Calculated properties

Within HSE06, FeV2O6 (C2/m) (remark: the magnetic order is undecided) is found to have a max. atomic moment of 3.38 μB and a magnetisation μ_0M of 0.39 T. Within r2SCAN+U, Tl3Cu2V2O8 (P-1, triclinic) is found to have a B_0 of 30 GPa. Within r2SCAN, Ta12O29 (C2/m, monoclinic) is found to have a mean Ta Bader volume of 9.8 Å³ and a mean O Bader volume of 15.1 Å³. CsNaCdS2 (I-4m2, tetragonal) was studied in r2SCAN+rVV10, where its shear modulus G equals 14.9 GPa, its modulus of elasticity equals 37.6 GPa, its negative ratio of transverse to axial strain equals 0.26, its mass per unit volume equals 4.05 g/cc, its K equals 26.0 GPa and its universal elastic anisotropy (A_U) equals 0.46. Within optB86b-vdW, a neutral C vacancy in RbLaSiC4N8 (I-4, tetragonal) (30-atom simulation cell) is found to have a M_tot per cell of 2 μB and a largest on-site spin moment of 0.822 μB. cubic Ti3Sb was studied in PBEsol, where its atomic volume equals 17 Å³/atom. In the lab, it shows a volume of 17.76 Å³/atom (diffraction). Ca3In2(SeO3)6 (R-3c, rhombohedral) was studied in r2SCAN, where its in-plane (ab) hole effective mass equals 48 m_e and its c-axis hole effective mass equals 14 m_e. Within r2SCAN+rVV10, C12H16Br2O2 (P-1, triclinic) is found to have a DOS effective mass m_d* of the conduction band of 6.1 m_e, an effective density of states at the conduction band edge at 300 K of 3.8e+20 cm⁻³, a spacing of the two lowest CBs of 0.21 eV, a hole mass of 9.9 m_e, a hole DOS effective mass of 8.8 m_e and an effective density of states for holes at T = 300 K of 6.6e+20 cm⁻³. Sc6Ni2In (Immm, orthorhombic) was studied in r2SCAN, where its N(E_F) equals 0.94 per eV per atom. Sc11Ni4Al9 (Cmmm, orthorhombic) was studied in r2SCAN, where its Sc 3d electron count per atom (filled states) equals 1.9, its Sc 3d-band center vs. E_F (occupied states) equals -1.89 eV, its Ni 3d electron count per atom (filled states) equals 8.9, its Ni 3d-band center vs. E_F (occupied states) equals -2.30 eV, its Al 3p electron count per atom (filled states) equals 2.5 and its Al 3p-band center vs. E_F (occupied states) equals -2.51 eV. PbZnVO4(OH) (Pnma) was studied in r2SCAN (remark: has imaginary modes), where its high-frequency relative permittivity equals 4.59, its refractive index n equals 2.14, its Δn equals 0.091, its below-bandgap Fresnel reflectance equals 0.132, its electronic polarizability α_e equals 14.1 Å³ per formula unit and its frequency of the highest polar LO mode equals 3428 cm-1. Experiment gives it a size of the birefringence of 0.165 (descloizite). Within PBEsol with the coupling to phonons, Li2PdH3 (Immm, orthorhombic) is found to have an electronic heat capacity coefficient γ_el of 3.00 mJ/(mol K²). Within r2SCAN, LiMgBN2 (I-4m2, tetragonal) is found to have a calculated smallest direct band-gap energy E_g,dir of 3.90 eV. Within r2SCAN+U, ordered Ba0.375Sr0.625MoO3 (P222, orthorhombic) is found to have an energy above the convex hull of 7 meV per atom and a mass per unit volume of 6.31 g/cc. A Cl-on-S substitution in delta-GeS2 (I41/acd, tetragonal) (16d site (0, 0.25, 0.01)) was studied in r2SCAN+rVV10 with HSE06 band edges, where its zero-phonon line for hole capture in charge state 0 equals 1.94 eV, its Franck–Condon relaxation energy on hole trapping by the 0 charge state equals 0.96 eV, its average phonon energy for hole capture in charge state 0 equals 23 meV, its S (Huang–Rhys, lower bound) for h⁺ capture at q = 0 equals 41.0, its classical NMP hole-capture barrier (initial charge state 0) equals 0.25 eV and its peak emission energy E_em for hole capture at charge 0 (if radiative) equals 0.98 eV. Within r2SCAN+rVV10, LiTl3Te2Se6 (C2/m) is found to have a Tl 6s electron count per atom (filled states) of 1.8, a normalized first moment of the occupied Tl 6s projected density of states about the VBM of -4.91 eV, a Tl 6p electron count per atom (filled states) of 1.1, a Te 5s electron count per atom (filled states) of 2.0, a normalized first moment of the occupied Te 5s projected density of states about the VBM of -11.70 eV and a Te 5p electron count per atom (filled states) of 3.2. Within r2SCAN, Zr3Si2 (P4/mbm, tetragonal) is found to have a width of the photon-energy range with indefinite permittivity of 0.00 eV, a chroma √(a*² + b*²) of 5, a lightness L* of 75, an a* (+ red, − green) of 0.00, a colour coordinate b* of 5 and a minimum plasma frequency over polarization directions of 3.47 eV. Within r2SCAN, Y2Fe2GaGe3 (Amm2, orthorhombic) is found to have a magnetic moment of 0.7 μB per atom. Within r2SCAN, Nb5Mo3 (Im-3m, cubic) is found to have a formation energy of -0.1 eV/atom. Within r2SCAN, Sc5Co4Ru (P4/mmm, tetragonal) is found to have an interband ε_2 averaged over 800–2500 nm of 32. Mg3V2O8 (Cmce) was studied in r2SCAN, where its m_h* (Fröhlich model) equals 4.0 m_e and its electron Fröhlich mass equals 7.3 m_e. C7H3AgN2O2S (P21/c, monoclinic) was studied in r2SCAN+rVV10, where its formation energy equals -0.1 eV/atom. Within r2SCAN, MgIn2IrO6 (R3, rhombohedral) is found to have an In 5s electron count per atom (filled states) of 0.6, a normalized first moment of the occupied In 5s projected density of states about the VBM of -6.16 eV, an In 5p electron count per atom (filled states) of 0.7, a normalized first moment of the occupied In 5p projected density of states about the VBM of -4.87 eV, an Ir 5d electron count per atom (filled states) of 6.7 and a normalized first moment of the occupied Ir 5d projected density of states about the VBM of -3.28 eV. SrLa2InN (P4/mmm) was studied in PET-MAD-S 1.6 (machine-learned potential), where its atomic volume equals 27 Å³/atom. Na3Eu(PO4)2 (C2/m) was studied in HSE06, where its calculated energy band gap equals 2.9 eV. Ba2Ag5In3 (Ibam) was studied in r2SCAN, where its atomic volume equals 26 Å³/atom. Within HSE06, Sr2GdO4 (Pbam, orthorhombic) is found to have a hole DOS effective mass of 3.4 m_e and an effective density of states for holes at T = 300 K of 1.6e+20 cm⁻³. Within PBEsol, Na4GaI5 (I4/m) is found to have an orientationally averaged effective hole mass (harmonic average) of 0.520 m_e, a G_H of 9.05 GPa, a VRH-averaged elastic modulus E of 23.24 GPa, a ν_H of 0.283 and an aggregate compressional wave velocity V_P of 2.737 km/s. BaInP (Pnma, orthorhombic) was studied in r2SCAN+rVV10, where its stiffness coefficient c44 equals 27.7 GPa, its stiffness coefficient c55 equals 30.7 GPa and its stiffness coefficient c66 equals 31.3 GPa. K3PSe3S (Cm, monoclinic) was studied in PBEsol0, where its calculated direct band gap equals 4.066 eV. Within HSE06, Au5Tl (Cmmm, orthorhombic) (remark: without LO-TO splitting) is found to have a highest-frequency Γ mode without LO–TO splitting of 119 cm-1. Y-211 (BaY2CuO5) was studied in revPBE+D3, where its high-frequency relative permittivity equals 6.20.